First-principles data

compound; space group; case; observed; theory; remark; result
amorphous silicon aluminum zirconium boron oxynitride (Al/(Si+Al+Zr+B) = 0.29, Zr/(Si+Al+Zr+B) = 0.1, B/(Si+Al+Zr+B) = 0.09, N/(N+O) = 0.16); -; -; -; r2SCAN+rVV10; a learned potential made the glass; "longitudinal speed of sound 6.51 km/s; transverse speed of sound 3.74 km/s"
AgCu4Pd7; C2/m; -; -; r2SCAN; -; "electrons per atom (filled shells, Pd 4d) 9.4; band centre from the Fermi level (filled shells, Pd 4d) -2.47 eV; electrons per atom (filled shells, Cu 3d) 9.8; band centre from the Fermi level (filled shells, Cu 3d) -2.02 eV; electrons per atom (filled shells, Ag 4d) 9.8; band centre from the Fermi level (filled shells, Ag 4d) -4.45 eV"
Zn4SeS3; P-43m; -; -; HSE06; -; theoretical band gap 3.1 eV
NH3; P213; -; NH3 (P213): refractive index 1.438 (film, at 670 nm, 95 K, two-angle laser interferometry); r2SCAN+rVV10 shifted to the HSE06 gap; -; "refractive index at long wavelengths 1.50; electronic permittivity 2.24; refractive index at 589 nm 1.51; Abbe number 62; onset of direct absorption at 1 per μm 6.61 eV; theoretical onset above band gap 0.36 eV"
Mn3AgAsTe2; P4/nmm; (102) surface; -; r2SCAN+rVV10; may be polar; surface energy 0.7 J/m2
B4In2PSb5; P3m1; -; -; PET-MAD-S 1.6 (machine-learned potential); -; volume 22 Å³/atom
CaHPO4·2H2O; Cc; valence-band holes; -; r2SCAN + spin-orbit coupling; The holes are so heavy that they may hop rather than move in bands, which the calculation assumes; "highest power factor over relaxation time (300 K) 8.2 ×10¹⁰ W/(m K² s); highest power factor over relaxation time (600 K) 7.8 ×10¹⁰ W/(m K² s); highest power factor over relaxation time (900 K) 6.6 ×10¹⁰ W/(m K² s)"
Cl6In2LiNp; C2/m; -; -; r2SCAN+U; -; "mean Bader basin volume (Li) 3.8 Å³; mean Bader basin volume (In) 32.4 Å³; mean Bader basin volume (Np) 20.7 Å³; mean Bader basin volume (Cl) 32.2 Å³"
Ga8Zn; I4/mmm; -; -; r2SCAN; -; "unscreened plasma energy of free electrons 10.65 eV; least unscreened plasma energy over polarisations 10.60 eV; lowest plasmon 13.71 eV; plasmonic quality −ε1/ε2 at 633 nm 3.4; sunlight absorbed by an opaque piece 7 %; daylight through a 10 nm film 8 %"
Ag4Au2Sr3; C2/m; -; -; r2SCAN; -; states at Fermi level with spin-orbit coupling 0.34 per eV per atom
Pd6PtAg5; Immm; -; -; r2SCAN; -; "colour CIELAB (L*) 82; colour CIELAB (a*) 0.00; colour CIELAB (b*) 6; colour CIELAB (C*) 6"
Ba4NiO6; R-3c; at 600 K; -; r2SCAN+U; -; "lattice thermal conductivity within one 100 nm grain (a) 1.3 W/(m K); lattice thermal conductivity within one 100 nm grain (b) 1.3 W/(m K); lattice thermal conductivity within one 100 nm grain (c) 1.5 W/(m K)"